DFT results

Within r2SCAN+rVV10, C₆H₁₄CuN₄O₁₂ (P1̄) is found to have a band gap pressure coefficient of 18.5 meV/GPa, a calculated volume deformation potential of the band gap aV of -0.30 eV, a calculated derivative of the smallest direct gap with respect to ln V of -0.34 eV and a B of 16.4 GPa. barium hafnium fluoride (Ba₃HfF₁₀) (Cmcm) was studied in r2SCAN, where its band gap pressure coefficient equals 17.9 meV/GPa, its calculated volume deformation potential of the band gap aV equals -1.18 eV and its B equals 65.6 GPa. Within r2SCAN+U, CsCrAs₂O₇ (P2₁/c) is found to have a band gap pressure coefficient of 44.1 meV/GPa, a calculated volume deformation potential of the band gap aV of -2.53 eV, a calculated derivative of the smallest direct gap with respect to ln V of -2.52 eV, a slope of ln(magnetic moment) vs. ln(volume) of 0.04 and a B of 57.4 GPa. barium calcium rhodium oxide (Ba₂CaRhO₆) (Fm3̄m) was studied in r2SCAN, where its band gap pressure coefficient equals 7.1 meV/GPa, its calculated volume deformation potential of the band gap aV equals -0.84 eV, its calculated derivative of the smallest direct gap with respect to ln V equals -0.84 eV, its slope of ln(magnetic moment) vs. ln(volume) equals 0.16 and its B equals 119 GPa. C₅H₅ClCuN₃O₂ (P2₁/c) was studied in r2SCAN+rVV10, where its band gap pressure coefficient equals -1.4 meV/GPa, its calculated volume deformation potential of the band gap aV equals 0.02 eV, its calculated derivative of the smallest direct gap with respect to ln V equals -0.17 eV and its B equals 18.1 GPa. Within r2SCAN, DyGaO3 (Pnma) (remark: 4f levels left out) is found to have a band gap pressure coefficient of 58.8 meV/GPa, a calculated volume deformation potential of the band gap aV of -12.0 eV, a calculated derivative of the smallest direct gap with respect to ln V of -12.0 eV and a B of 205 GPa. stannite CuZn2GaSe4 (I-42m) was studied in r2SCAN, where its band gap pressure coefficient equals 71.7 meV/GPa, its calculated volume deformation potential of the band gap aV equals -4.83 eV, its calculated derivative of the smallest direct gap with respect to ln V equals -4.83 eV and its B equals 67.4 GPa. Measurements on CuGaO2 (delafossite, R-3m) find a bulk modulus of 202 GPa (powder). 2H-CuGaO₂ was studied in r2SCAN, where its band gap pressure coefficient equals 27.4 meV/GPa, its calculated volume deformation potential of the band gap aV equals -4.56 eV, its calculated derivative of the smallest direct gap with respect to ln V equals -5.39 eV and its B equals 166 GPa. Within r2SCAN, KErP₂S₇ (P2₁/c) (remark: 4f levels left out) is found to have a band gap pressure coefficient of -16.9 meV/GPa, a calculated volume deformation potential of the band gap aV of 0.39 eV, a calculated derivative of the smallest direct gap with respect to ln V of 0.45 eV and a B of 23.0 GPa. SrZn(CN2)2 (Cmcm) was studied in r2SCAN, where its band gap pressure coefficient equals -9.6 meV/GPa, its calculated volume deformation potential of the band gap aV equals 0.59 eV and its B equals 61.8 GPa. C₁₄H₁₀N₄O₆Zn (P1̄) was studied in r2SCAN+rVV10, where its band gap pressure coefficient equals -58.1 meV/GPa, its calculated volume deformation potential of the band gap aV equals 0.75 eV, its calculated derivative of the smallest direct gap with respect to ln V equals 0.71 eV and its B equals 12.8 GPa. Y₃AsTe₃ (P6₃/m) was studied in r2SCAN+rVV10, where its band gap pressure coefficient equals -74.6 meV/GPa, its calculated volume deformation potential of the band gap aV equals 2.56 eV, its calculated derivative of the smallest direct gap with respect to ln V equals 2.70 eV and its B equals 34.3 GPa.